Experiments find that K3NaMo2O8 (C2/c, Z = 4, 290 K, diffraction) has a cell volume of 960 Å³.
Experiment gives C3H7ON9 (P21/c, 80 atoms per cell, 298 K, diffraction) a cell volume of 793 Å³.
Experiments find that ErMg (Pm-3m, Z = 1, diffraction) has a cell volume of 53 Å³.
Experiments find that EuCd2P2 (trigonal CaAl2Si2-type, P-3m1, 5 atoms per cell, 298 K, XRD) has a cell volume of 116 Å³.